ThSe$_2$(001) (Pnma)/MoSe$_2$(0001) (P6$_3$/mmc) by r2SCAN+rVV10 -> work per unit area to separate the interface into two free surfaces 0.372 J m-2, minimum atom–atom distance between film and substrate 3.25 Å, interfacial dipole 1.30 eV
elemental rubidium [I4/mmm, tetragonal] by r2SCAN (remark: metallic, and in good metals electrons carry most of the heat) -> Pugh ratio (K/G) 2.87, P-wave velocity V$_P$ 1.61 km s⁻¹, transverse speed of sound 0.78 km s⁻¹, Debye sound velocity v$_D$ 0.88 km s⁻¹, Debye temperature 58 K, κ$_L$,min 0.09 W/(m K) [lab value: Rb (Im-3m): longitudinal speed of sound = 1.43 km/s (298 K); Rb (bcc): Debye temperature = 56 K (low-temperature value); Rb (bcc, Im-3m): transverse speed of sound = 770 m/s]
intermetallic TiFe$_4$In [F-43m, cubic] by r2SCAN -> relative change in magnetic moment per unit volumetric strain, (dM/M)/(dV/V) 1.17, K 124 GPa
silver copper sulfide (AgCuS$_4$) [P2/c, monoclinic] by r2SCAN -> bulk modulus K 45 GPa
ferrous disulfide [C2/m, monoclinic] by r2SCAN -> electron effective mass at 12° from the a axis 0.79 m_0, electron effective mass along the b axis 1.4 m_0, electron effective mass in a direction tilted 12 degrees from the perpendicular to the ab plane 3.9 m_0
silver copper gallium selenide (AgCuGa$_2$Se$_4$) [I-4, tetragonal], Mg replacing Cu, in the growth that favours it most by r2SCAN with HSE06 band edges -> formation energy (charge +1, Fermi level at VBM) -0.52 eV, formation energy (charge 0, Fermi level at VBM) 0.78 eV
Cu3 Sb1 Se4 [I-42m, tetragonal] by HSE06+D3 -> theoretical lowest direct bandgap 0.31 eV [lab value: band gap = 0.31 eV (298 K)]
Cr1 Li2 O6 Po1 [R3, rhombohedral] by r2SCAN -> chromium electric field gradient (V$_{zz}$) 4.42 ×10²¹ V/m², EFG asymmetry parameter η at the Cr site 0.00, modulus of the chromium nuclear quadrupole coupling e²Qq/h 16.0 MHz, highest pure quadrupole resonance frequency of chromium 8.01 MHz, polonium electric field gradient (V$_{zz}$) -32.7 ×10²¹ V/m², EFG asymmetry parameter η at the Po site 0.00
Ca4 N2 S1(0 1 0) surface [Pnma, orthorhombic] by HSE06, as a correction to r2SCAN+rVV10 -> surface IP (HSE06) 3.16 eV, surface electron affinity (EA) from the HSE06 hybrid functional 0.14 eV
strontium aluminum nitride (Sr$_3$Al$_3$N$_5$) [P-1, triclinic], holes by HSE06 + spin-orbit coupling -> S at carrier concentration 1e+18 cm⁻³ and T = 600 K 734 μV K⁻¹, S at carrier concentration 1e+19 cm⁻³ and T = 600 K 535 μV K⁻¹, S at carrier concentration 1e+20 cm⁻³ and T = 600 K 337 μV K⁻¹, S at carrier concentration 1e+21 cm⁻³ and T = 600 K 137 μV K⁻¹
V3CrB8 [P6/mmm] by HSE06 -> net magnetization 0.09 μB per atom
Th2CP [R-3m] by r2SCAN -> volume-normalised absorption cross-section of a small spherical particle in water over 400–700 nm 12 μm²/μm³, volume-normalised absorption cross-section of a small spherical particle in water over 700–1350 nm 12 μm²/μm³
intermetallic RhIr$_7$ [Fm-3m, cubic], iridium-193 Mössbauer spectra by r2SCAN -> site-averaged isomer shift δ$_{IS}$ (rel. to Ir metal) 0.12 mm/s
AISe [R-3m, rhombohedral], conduction electrons by HSE06 + spin-orbit coupling -> S at carrier concentration 1e+18 cm⁻³ and T = 900 K 30 μV K⁻¹, S at carrier concentration 1e+19 cm⁻³ and T = 900 K 21 μV K⁻¹, S at carrier concentration 1e+20 cm⁻³ and T = 900 K -59 μV K⁻¹
B1 N2 O4 Rb2 Y3 [R-3m, rhombohedral] by r2SCAN -> net magnetization 0.00 μB per atom
Ge1 Rh1 Te4 [C2/m, monoclinic] by r2SCAN+rVV10 -> D(E$_F$) 0.44 per eV per atom
stannous sulfide(1 0 0) surface [I4/m, tetragonal], 11.1 Å film by WC -> CBM depth below vacuum 3.85 eV [lab value: SnS (orthorhombic (GeS-type, Pnma)): surface electron affinity = 3.78 eV ((100) face, photoemission plus optical absorption)]
Al2 As2 In1 N1 [Imm2, orthorhombic], -0.75% biaxial strain in the (100) plane by PET-OMat-S (machine-learned potential) (remark: without LO-TO splitting) -> highest-frequency Γ mode without LO–TO splitting 709 cm^-1
S1 Te2 Zn3 [C222, orthorhombic], Ag replacing Zn (next to 4 Te), 1 in 12 by r2SCAN+D3(BJ) (remark: doubtful: it includes the strain energy of another functional's geometry) -> substitutional energy 1.24 eV
Se5 Si1 Y5 [C2/m, monoclinic] by r2SCAN+rVV10 -> average Y Bader charge 1.83 e, average Si Bader charge -2.13 e, average Se Bader charge -1.40 e
bismuth platinum fluoride (BiPtF$_7$) [P2$_1$/c, monoclinic] by r2SCAN shifted to the HSE06 gap + spin-orbit coupling -> long-wavelength refractive index 1.80, electronic dielectric constant 3.22, index of refraction at 589 nm 1.84, optical anisotropy Δn in the long-wavelength limit 0.033, birefringence Δn at 589 nm 0.040, Abbe number V$_d$ 24
B1 Ba1 F10 P1 [P-62m, hexagonal] by r2SCAN -> volumetric elastic modulus 39 GPa
La1 O6 Sb1 Zr1 [P-31c, trigonal] by r2SCAN shifted to the HSE06 gap -> direct-transition absorption onset at α = 1 × 10⁴ cm⁻¹ 5.73 eV, theoretical blueshift of the absorption onset from the bandgap 0.34 eV, direct-transition absorption onset at α = 10 × 10⁴ cm⁻¹ 6.02 eV, direct-transition absorption coefficient α(589 nm) 0.00 per μm, ideal solar cell efficiency for a 0.5 μm thick absorber with direct absorption only 0.0 %
scandium indium vanadium oxide (ScIn$_2$VO$_6$) [R3, rhombohedral], at 300 K by r2SCAN+U -> cutoff frequency for 50% of the phonon heat transport in 100 nm grains 88 cm^-1, cutoff frequency for 90% of the phonon heat transport in 100 nm grains 234 cm^-1